{"formula": "cubic antiperovskite Sr₃GeO", "case": "at the lattice parameters of Sr₃SnO", "xc": "SevenNet-l3i5 (machine-learned potential)", "remark": "without LO-TO splitting", "highest optical phonon frequency at Γ [cm-1]": 239}
{"formula": "MgZn2In2Se6", "sg": "P1", "case": "+2% biaxial strain in the (100) plane", "xc": "HSE", "remark": "without LO-TO splitting", "highest optical phonon frequency at Γ [cm-1]": 305}
{"formula": "orthorhombic K₂AlF₅·H₂O", "sg": "Cmcm", "xc": "r²SCAN", "remark": "without LO-TO splitting", "highest optical phonon frequency at Γ [cm-1]": 3621}
{"formula": "wurtzite BeS", "sg": "P63mc", "case": "at 3 GPa", "xc": "PET-OMat-S (machine-learned potential)", "remark": "without LO-TO splitting", "highest optical phonon frequency at Γ [cm-1]": 622}
{"formula": "trigonal Pd3 Se5 Te1", "sg": "P3m1", "xc": "r²SCAN+D3(BJ)", "remark": "without LO-TO splitting", "highest optical phonon frequency at Γ [cm-1]": 225}
{"formula": "tetragonal C2 Mo1 Si1", "sg": "P4̄m2", "case": "under 7.5 GPa", "xc": "GGA-PBEsol", "remark": "without LO-TO splitting", "highest optical phonon frequency at Γ [cm-1]": 746}
{"formula": "rhombohedral Pb9 Si5 Sn2", "sg": "R3m", "xc": "PET-OMat-S (machine-learned potential)", "remark": "without LO-TO splitting", "highest optical phonon frequency at Γ [cm-1]": 491}
{"formula": "monoclinic lead phosphate", "xc": "r²SCAN+rVV10", "remark": "without LO-TO splitting", "highest optical phonon frequency at Γ [cm-1]": 1058}
{"formula": "monoclinic Ca3 O12 Sr1 V4", "sg": "Pm", "xc": "r²SCAN+U", "remark": "without LO-TO splitting", "highest optical phonon frequency at Γ [cm-1]": 782}
{"formula": "rhombohedral Al1 Bi1 Cd2 O6", "sg": "R3", "xc": "r²SCAN", "remark": "without LO-TO splitting", "highest optical phonon frequency at Γ [cm-1]": 668}
{"formula": "gamma-GaSe", "sg": "R3m", "case": "+2% uniaxial strain along [1-100], other dimensions held", "xc": "LDA", "remark": "without LO-TO splitting", "highest optical phonon frequency at Γ [cm-1]": 308, "lab value": "unstrained GaSe (γ, R3m): highest zone-centre phonon = 307.4 cm⁻¹ (single crystal, 298 K, A1 mode, Raman scattering)"}
{"formula": "tetragonal Ca1 F4 Mn1", "sg": "I4/mcm", "xc": "r²SCAN+U", "remark": "has imaginary modes; without LO-TO splitting", "highest optical phonon frequency at Γ [cm-1]": 427}
{"formula": "tetragonal Al5 S4 Si1", "sg": "I4/m", "xc": "PET-OMAD-S (machine-learned potential)", "remark": "without LO-TO splitting", "highest optical phonon frequency at Γ [cm-1]": 386}
{"formula": "tetragonal Cd2 Cs1 P2 Rb1", "sg": "P4mm", "xc": "r²SCAN", "remark": "without LO-TO splitting", "highest optical phonon frequency at Γ [cm-1]": 245}
{"formula": "CaI2", "sg": "P-3m1", "xc": "r²SCAN+rVV10", "remark": "without LO-TO splitting", "highest optical phonon frequency at Γ [cm-1]": 208}
{"formula": "AlB2-type MgB2", "sg": "P6/mmm", "xc": "r²SCAN", "remark": "without LO-TO splitting", "highest optical phonon frequency at Γ [cm-1]": 709}
{"formula": "rhombohedral Bi1 Na4 Pu3 S8", "sg": "R3̄m", "xc": "r²SCAN", "remark": "without LO-TO splitting", "highest optical phonon frequency at Γ [cm-1]": 260}
{"formula": "tetragonal Bi1 N1 Sr4 Te1", "sg": "I4mm", "xc": "r²SCAN+rVV10", "remark": "without LO-TO splitting", "highest optical phonon frequency at Γ [cm-1]": 317}
{"formula": "monoclinic As1 In4 N1 P1 Sb1", "sg": "Cm", "case": "uniaxial [010] strain of -0.75%", "xc": "PET-OMat-S+D3(BJ) (machine-learned potential)", "remark": "without LO-TO splitting", "highest optical phonon frequency at Γ [cm-1]": 477}
{"formula": "monoclinic Be1 Cd2 Te3", "sg": "Cc", "xc": "r²SCAN", "remark": "without LO-TO splitting", "highest optical phonon frequency at Γ [cm-1]": 424}
{"formula": "tetragonal Fe1 Mn1 Zn4", "sg": "P4/mmm", "case": "uniaxial [100] strain of -0.8%", "xc": "PET-OMat-S (machine-learned potential)", "remark": "without LO-TO splitting", "highest optical phonon frequency at Γ [cm-1]": 232}
{"formula": "tetragonal Ba3 Cl2 O5 Tb2", "sg": "I4/mmm", "xc": "r²SCAN", "remark": "has imaginary modes; without LO-TO splitting", "highest optical phonon frequency at Γ [cm-1]": 686}
{"formula": "orthorhombic niobium (Nb)", "sg": "Fddd", "xc": "EAM (force field)", "remark": "without LO-TO splitting", "highest optical phonon frequency at Γ [cm-1]": 185}
{"formula": "orthorhombic Au2 Cd1 S4 Si1", "sg": "Pmn2₁", "xc": "r²SCAN", "remark": "without LO-TO splitting", "highest optical phonon frequency at Γ [cm-1]": 515}
{"formula": "G-phase MnAl₁₂", "xc": "r²SCAN", "remark": "without LO-TO splitting", "highest optical phonon frequency at Γ [cm-1]": 364}
{"formula": "Sr2Ti2SnO8", "sg": "C2/m", "xc": "SevenNet-0 (machine-learned potential)", "remark": "without LO-TO splitting", "highest optical phonon frequency at Γ [cm-1]": 639}
{"formula": "tetragonal potassium tetrabromoplatinate(II) (K₂PtBr₄)", "sg": "P4/mmm", "xc": "GGA-PBEsol", "remark": "without LO-TO splitting", "highest optical phonon frequency at Γ [cm-1]": 235, "lab value": "highest zone-centre phonon = 232 cm⁻¹ (powder, far-infrared transmission)"}
{"formula": "B2NP", "sg": "P3m1", "case": "at 16 GPa", "xc": "r²SCAN", "remark": "without LO-TO splitting", "highest optical phonon frequency at Γ [cm-1]": 1031}
{"formula": "rhombohedral Hg4 Mg1 S4 Se1", "sg": "R3m", "case": "+0.8% equibiaxial strain in (0001)", "xc": "r²SCAN", "remark": "without LO-TO splitting", "highest optical phonon frequency at Γ [cm-1]": 351}
{"formula": "hexagonal zinc telluride", "sg": "P6₃mc", "case": "uniaxial [112̄0] strain of -0.75%", "xc": "GGA-PBEsol", "remark": "without LO-TO splitting", "highest optical phonon frequency at Γ [cm-1]": 185, "lab value": "unstrained ZnTe (F-43m): highest zone-centre phonon = 176.8 cm⁻¹ (inelastic neutron scattering at room temperature)"}
{"formula": "MoCr7", "sg": "I4/mmm", "case": "+2% biaxial strain in the (001) plane, other dimensions held", "xc": "MACE-MPA-0 (machine-learned potential)", "remark": "without LO-TO splitting", "highest optical phonon frequency at Γ [cm-1]": 294}
{"formula": "orthorhombic C3 Si2 Sn5", "sg": "Imm2", "xc": "PET-MAD-S 1.6 (machine-learned potential)", "remark": "without LO-TO splitting", "highest optical phonon frequency at Γ [cm-1]": 752}